## Cu<sub>2</sub>MnGaS<sub>4</sub> in I-42m
r2SCAN results
shear modulus: 24.3 GPa
Young's modulus: 66.1 GPa
Poisson ratio: 0.36
density: 4.18 g/cm³
hydrostatic bulk modulus: 77.7 GPa
universal anisotropy index: 1.0

## La<sub>6</sub>Ir<sub>2</sub>O in P2<sub>1</sub>/c
r2SCAN results
shear modulus: 20 GPa
Young's modulus: 52 GPa

## V<sub>3</sub>Ga<sub>2</sub>N in P4<sub>1</sub>32
r2SCAN results
shear modulus: 122 GPa
Young's modulus: 309 GPa

## Pd2Cu2Ag2Au in C2/m
r2SCAN results
shear modulus: 38.7 GPa
Young's modulus: 107 GPa
Poisson ratio: 0.38
density: 11.9 g/cm³
hydrostatic bulk modulus: 145 GPa
universal anisotropy index: 1.8

## Ag<sub>2</sub>MnSnTe<sub>4</sub> in I-42m
r2SCAN+rVV10 results
shear modulus: 12.2 GPa
Young's modulus: 33.4 GPa
Poisson ratio: 0.37
density: 5.77 g/cm³
hydrostatic bulk modulus: 43.9 GPa
universal anisotropy index: 0.96

## CuHgF<sub>8</sub> in P-1
r2SCAN results
shear modulus: 9 GPa
Young's modulus: 23 GPa

## Bi2Te2O5(TeO3)2 in P21/c
r2SCAN results
shear modulus: 26 GPa
Young's modulus: 64 GPa

## ZrCo<sub>4</sub>Sn<sub>6</sub> in I-42m
r2SCAN results
shear modulus: 53.2 GPa
Young's modulus: 139 GPa
Poisson ratio: 0.30
density: 8.55 g/cm³
hydrostatic bulk modulus: 118 GPa
universal anisotropy index: 0.38

## CrTh<sub>2</sub>N<sub>3</sub> in Immm
r2SCAN results
shear modulus: 115 GPa
Young's modulus: 290 GPa
Poisson ratio: 0.26
density: 10.5 g/cm³
hydrostatic bulk modulus: 196 GPa
universal anisotropy index: 0.17
expt.: density 10.623 g/cm³ (U2CrN3 type, X-ray density)

## C<sub>14</sub>H<sub>14</sub>N<sub>2</sub>NiO<sub>5</sub>S<sub>2</sub> in P-1
r2SCAN+rVV10 results
shear modulus: 6.5 GPa
Young's modulus: 17.0 GPa
Poisson ratio: 0.31
density: 1.81 g/cm³
hydrostatic bulk modulus: 13.9 GPa
universal anisotropy index: 2.8

## ScRu<sub>2</sub> in P6<sub>3</sub>/mmc
r2SCAN results
shear modulus: 52.0 GPa
Young's modulus: 144 GPa
Poisson ratio: 0.38
density: 8.48 g/cm³
hydrostatic bulk modulus: 205 GPa
universal anisotropy index: 0.04

## CePt<sub>3</sub>B in P4mm
r2SCAN results
shear modulus: 65.3 GPa
Young's modulus: 175 GPa
Poisson ratio: 0.34
density: 14.9 g/cm³
hydrostatic bulk modulus: 177 GPa
universal anisotropy index: 0.36
expt.: bulk modulus 155 GPa (synchrotron powder XRD in a diamond anvil cell with He)